{"compound": "two-layer pseudowollastonite (calcium metasilicate) (CaSiO3)", "method": "a learned potential, harmonic, at constant volume, on a structure that the potential relaxed and DFT didn't", "harmonic vibrational heat capacity at T = 298 K using a machine-learning force field (MLFF) [J/(mol K)]": 85.0, "observed": "heat capacity = 86.45 J/(mol K) (α, pseudowollastonite, 298 K)"}
{"compound": "D022 Ni3Ta", "space_group": "I4/mmm", "method": "PBEsol", "lowest optical phonon frequency at Γ (imaginary shown as negative) [1/cm]": 164.0, "average linear CTE at 300 K [ppm/°C]": 8.542, "linear thermal expansion coefficient perpendicular to the c axis at 300 K [ppm/°C]": 8.030, "linear thermal expansivity along c at 300 K [ppm/°C]": 9.565, "macroscopic Grüneisen parameter at 300 K": 1.916, "heat capacity at 300 K under constant pressure [J/(mol K)]": 95.36}
{"compound": "WAlB", "space_group": "Cmcm", "method": "PET-OMAD-S (machine-learned potential)", "lowest optical phonon frequency at Γ (imaginary shown as negative) [1/cm]": 132.2, "average linear CTE at 300 K [ppm/°C]": 6.687, "macroscopic Grüneisen parameter at 300 K": 1.576, "heat capacity at 300 K under constant pressure [J/(mol K)]": 58.86, "S at 298.15 K [J/(mol K)]": 58.23}
{"compound": "AlBeB", "space_group": "F-43m", "method": "PBEsol, quasi-harmonic to first order, at constant pressure", "isobaric heat capacity Cp at 300 K (PBEsol) [J/(mol K)]": 51.0}
{"compound": "lead chloride (PbCl2)", "space_group": "Fm-3m", "method": "r2SCAN+rVV10, harmonic", "r2SCAN first phonon gap ω_top/ω_bottom (no gap = 1)": 1, "r2SCAN zero-point vibrational energy [meV/atom]": 20.5, "harmonic vibrational entropy at 298 K from r2SCAN [J/(mol K)]": 135.3, "observed": "PbCl2 (C23, Pnma): standard entropy = 136.4 J/(mol K) (298 K)"}
{"compound": "CoAl", "space_group": "R-3m", "method": "PBEsol", "average linear CTE at 300 K [ppm/°C]": 9.187, "macroscopic Grüneisen parameter at 300 K": 1.676, "heat capacity at 300 K under constant pressure [J/(mol K)]": 43.92, "S at 298.15 K [J/(mol K)]": 42.66, "observed": "CoAl (cubic, Pm-3m): standard entropy = 54.4 J/(mol K) (298 K)"}
{"compound": "GaBaSi", "space_group": "P-6m2", "system": "at: A", "method": "PBEsol, harmonic, at constant volume", "vibrational heat capacity at 298 K from PBEsol harmonic phonon calculations [J/(mol K)]": 70.5}
{"compound": "Hf4SiGe3S4", "space_group": "I-42m", "method": "PET-OMAD-S (machine-learned potential)", "average linear CTE at 300 K [ppm/°C]": 9.058, "macroscopic Grüneisen parameter at 300 K": 1.588, "heat capacity at 300 K under constant pressure [J/(mol K)]": 277.4, "S at 298.15 K [J/(mol K)]": 351.0}
{"compound": "LuNbO4", "space_group": "I41/amd", "method": "PBEsol", "lowest optical phonon frequency at Γ (imaginary shown as negative) [1/cm]": 73.87, "average electronic part of the relative permittivity": 4.206, "average linear CTE at 300 K [ppm/°C]": 3.571, "macroscopic Grüneisen parameter at 300 K": 0.657, "heat capacity at 300 K under constant pressure [J/(mol K)]": 116.76, "S at 298.15 K [J/(mol K)]": 141.00}
{"compound": "AlZnLi3S4", "space_group": "P2_1", "method": "r2SCAN, harmonic", "r2SCAN first phonon gap ω_top/ω_bottom (no gap = 1)": 1.04, "r2SCAN zero-point vibrational energy [meV/atom]": 48.0, "harmonic vibrational entropy at 298 K from r2SCAN [J/(mol K)]": 224.1}
{"compound": "anatase titanium dioxide (TiO2)", "space_group": "I4_1/amd", "system": "at 7.5 GPa", "method": "PET-OMAD-S (machine-learned potential)", "lowest optical phonon frequency at Γ (imaginary shown as negative) [1/cm]": 145.3, "average linear CTE at 300 K [ppm/°C]": 4.347, "macroscopic Grüneisen parameter at 300 K": 0.828, "heat capacity at 300 K under constant pressure [J/(mol K)]": 55.02, "S at 298.15 K [J/(mol K)]": 50.58, "observed": "TiO2 (I41/amd) at ambient pressure: linear thermal expansion coefficient = 5.78 10⁻⁶/K (298.15 K, synchrotron powder X-ray diffraction); TiO2 (anatase, I41/amd) at ambient pressure: heat capacity = 55.48 J/(mol K) (298 K), standard entropy = 50 J/(mol K) (298.15 K); TiO2 (rutile, P42/mnm) at ambient pressure: Grüneisen parameter = 1.721 (298 K, thermal, from Hill average bulk modulus, ultrasonic pulse)"}
{"compound": "LaRe6Ge2", "space_group": "P4/mmm", "system": "element: Ge", "method": "a learned potential, harmonic, on a structure that the potential relaxed and DFT didn't", "first phononic band gap edge ratio from a machine-learned interatomic potential (upper/lower, 1 when there is no gap)": 1.05, "zero-point energy from a machine-learned potential [meV/atom]": 28.0, "MLIP vibrational entropy S_vib at 298 K [J/(mol K)]": 319.5, "average vibrational frequency of Ge from a machine-learning potential [1/cm]": 209, "√⟨u²⟩ per Cartesian direction for Ge at T = 298 K (machine-learned force field) [Å]": 0.062}
{"compound": "Ba3GeO", "space_group": "R-3c", "system": "element: Ba", "method": "PET-OMAD, harmonic, at constant volume, on a structure that the potential relaxed and DFT didn't", "harmonic vibrational heat capacity at T = 298 K using a machine-learning force field (MLFF) [J/(mol K)]": 120.5}
{"compound": "O3-RhNaO2", "method": "PBEsol", "average linear CTE at 300 K [ppm/°C]": 11.12, "macroscopic Grüneisen parameter at 300 K": 1.373, "heat capacity at 300 K under constant pressure [J/(mol K)]": 78.88, "S at 298.15 K [J/(mol K)]": 70.52}
{"compound": "sodium orthovanadate (Na3VO4)", "space_group": "Pnma", "method": "a learned potential, harmonic, on a structure that the potential relaxed and DFT didn't", "first phononic band gap edge ratio from a machine-learned interatomic potential (upper/lower, 1 when there is no gap)": 1.21, "zero-point energy from a machine-learned potential [meV/atom]": 62.9, "MLIP vibrational entropy S_vib at 298 K [J/(mol K)]": 179.2, "observed": "Na3VO4 (phase not stated): standard entropy = 190 J/(mol K) (298 K)"}
{"compound": "rock-salt KCl", "space_group": "Fm-3m", "method": "PET-OMAD-S (machine-learned potential)", "average linear CTE at 300 K [ppm/°C]": 40.18, "macroscopic Grüneisen parameter at 300 K": 1.633, "heat capacity at 300 K under constant pressure [J/(mol K)]": 51.50, "S at 298.15 K [J/(mol K)]": 84.28, "observed": "linear thermal expansion coefficient = 36 10⁻⁶/K (293 to 333 K), Grüneisen parameter = 1.6 (298 K, thermal expansion), heat capacity = 50.6 J/(mol K) (NaCl structure, 298 K, zero-pressure intercept of linear fit), standard entropy = 19.72 cal/(mol K) (298 K)"}
{"compound": "Ru2PaP2", "space_group": "P-3m1", "method": "PBEsol, quasi-harmonic to first order, at constant pressure, with the electrons' part, if any", "isobaric heat capacity Cp at 300 K (PBEsol) [J/(mol K)]": 115.0}
{"compound": "ordered Sc0.5Al0.5N", "space_group": "R3m", "method": "PET-OMAD-S (machine-learned potential)", "S at 298.15 K [J/(mol K)]": 27.10}
{"compound": "zinc-blende AlP", "space_group": "F-43m", "method": "PBEsol", "average linear CTE at 300 K [ppm/°C]": 2.896, "macroscopic Grüneisen parameter at 300 K": 0.452, "heat capacity at 300 K under constant pressure [J/(mol K)]": 41.32, "S at 298.15 K [J/(mol K)]": 42.46, "observed": "linear thermal expansion coefficient = 4.5 10⁻⁶/K (zinc blende), heat capacity = 42.2 J/(mol K) (300 K), standard entropy = 47 J/(mol K) (zinc blende, 298 K)"}
{"compound": "chalcopyrite copper gallium sulfide (CuGaS2)", "system": "element: Cu", "method": "harmonic phonons in HSE06 (as a correction to r2SCAN's)", "ω_upper/ω_lower of the lowest phonon gap (HSE06, 1 if none)": 1.22, "ZPE (HSE06) [meV/atom]": 40.2, "vibrational entropy at 298 K (HSE06) [J/(mol K)]": 118.0, "HSE06 harmonic constant-volume heat capacity CV at 298 K [J/(mol K)]": 89.6, "copper phonon band centre (HSE06 hybrid functional) [1/cm]": 113, "⟨F⟩_Cu (HSE06) [N/m]": 60, "observed": "heat capacity = 89.2 J/(mol K) (single crystal)"}
{"compound": "Pd2LaGe2", "space_group": "I4/mmm", "system": "element: Ge", "method": "PBEsol, harmonic", "ratio of upper to lower edge frequency of the lowest phonon band gap (PBEsol, 1 if no gap)": 1.18, "harmonic ZPVE at the GGA-PBEsol level [meV/atom]": 24.1, "vibrational contribution to the entropy at T = 298 K from DFT-PBEsol [J/(mol K)]": 201.0, "Ge-projected mean phonon frequency from PBEsol [1/cm]": 165, "average force constant of the Ge atoms from DFT-PBEsol [N/m]": 132, "single-axis r.m.s. vibration amplitude of germanium at 0 K calculated with the PBEsol functional [Å]": 0.0431}
{"compound": "defect chalcopyrite cadmium indium telluride (CdIn2Te4)", "method": "PET-OMAD-S (machine-learned potential)", "average linear CTE at 300 K [ppm/°C]": 12.23, "macroscopic Grüneisen parameter at 300 K": 0.797, "heat capacity at 300 K under constant pressure [J/(mol K)]": 171.78, "S at 298.15 K [J/(mol K)]": 330.54}
{"compound": "OsRu3Si4", "space_group": "Im-3m", "method": "PBEsol", "average linear CTE at 300 K [ppm/°C]": 7.590, "macroscopic Grüneisen parameter at 300 K": 2.216, "heat capacity at 300 K under constant pressure [J/(mol K)]": 179.28, "S at 298.15 K [J/(mol K)]": 191.52}
{"compound": "indium antimonide (InSb)", "method": "PBEsol", "average linear CTE at 300 K [ppm/°C]": 5.123, "macroscopic Grüneisen parameter at 300 K": 0.568, "heat capacity at 300 K under constant pressure [J/(mol K)]": 48.48, "S at 298.15 K [J/(mol K)]": 88.92, "observed": "linear thermal expansion coefficient = 5.04 10⁻⁶/K (I, single crystal, 300 K), Grüneisen parameter = 0.5 (298 K), heat capacity = 11.82 cal/(mol K) (298 K), standard entropy = 86.2 J/(mol K) (zincblende, 298 K)"}